Simulation summary

Measurements on In0.25Ga0.75N (alloy, wurtzite, P63mc) find a band gap of 2.71 eV (film, spectroscopic ellipsometry). With HSE06@PBE, we obtain for InGa3N4 (space group P3m1) a theoretical band gap of 1.85 eV. With r²SCAN+U, we obtain for LiCoAsO4 (space group I-42d) a largest atomic moment of 2.59 μB, a magnetisation of 0.00 T and a lead of parallel spins over the best other order of -1 meV per magnetic atom. With r²SCAN+rVV10, we obtain for hexagonal RaAuAs (space group P-6m2, hexagonal) a density of 9.63 g/cm³, an energy above competing phases of 8 meV/atom, a cohesive energy of 3.82 eV/atom and a states at Fermi level of 0.04 per eV per atom. In experiments on TlI (Cmcm), the volume is 38.86 Å³/atom (diffraction). With DFT-PBEsol, we obtain for TlI (space group Cmcm) a volume of 37.0 Å³/atom. Calculations on rhombohedral GeSiC2 (space group R3m, rhombohedral) with PBE0@PBE yield a theoretical band gap of 1.65 eV. With DFT-r2SCAN, we obtain for LiMgH3 (space group Pna21) a largest coupling of a longitudinal thickness vibration of 1.2 %, a largest longitudinal piezoelectric strain coefficient of 4.3 pC/N, a largest longitudinal piezoelectric stress coefficient of 0.40 C/m², a largest transverse coefficient e31,f of a clamped film of 0.35 C/m², a largest longitudinal piezoelectric voltage coefficient of 28.0 mV m/N and a largest harvesting figure e31,f²/ε of 0.9 GPa. With PET-MAD-S 1.6 (machine-learned potential), we obtain for Rb3Cl2Br (space group P-6m2) a lowest optical phonon at the zone centre (negative if imaginary) of 39.40 cm⁻¹. Experiment gives bulk ZnO (P63mc) a band gap of 3.2 eV (bulk). Calculations on the B4 ZnO (10-10) surface (5.6 Å thick) with HSE06@PBE yield a theoretical smallest direct gap of 3.003 eV. With DFT-r2SCAN, we obtain for cubic PdAsSe (space group P2_13, cubic) a net magnetic moment of 0.00 μB/atom. Calculations on rhombohedral Mg2NCl (space group R-3m, rhombohedral) with DFT-HSE06 yield a theoretical band gap of 3.67 eV. With r²SCAN+rVV10, we obtain for monoclinic Hg3In2Te4 (space group C2/c, monoclinic) a volume of 32.0 Å³/atom. With DFT-r2SCAN, we obtain for rhombohedral LuCu2InO4 (space group R-3m, rhombohedral) a net magnetic moment of 0.00 μB/atom. Calculations on In(CN2)F (space group Pmmm) with DFT-HSE06 yield a formation energy of -0.64 eV/atom. With r²SCAN with the coupling to phonons, we obtain for hexagonal CaIn2 (space group P6_3/mmc, hexagonal) a Sommerfeld coefficient γ in r2SCAN of 0.91 mJ/(mol K²). Calculations on tetragonal YGaN2 (space group P-4m2, tetragonal) with DFT-PBE yield an elastic Debye temperature of 355.4 K. Experimentally, SrTaO2N (I4/mcm) has a band gap of 2.1 eV and a band gap of 2.2 eV (perovskite). With DFT-HSE06, we obtain for tetragonal perovskite SrTaO2N a theoretical least direct gap of 2.04 eV, a theoretical band gap with spin-orbit coupling of 1.92 eV, a density of 8.11 g/cm³ and an energy above competing phases of 49 meV/atom.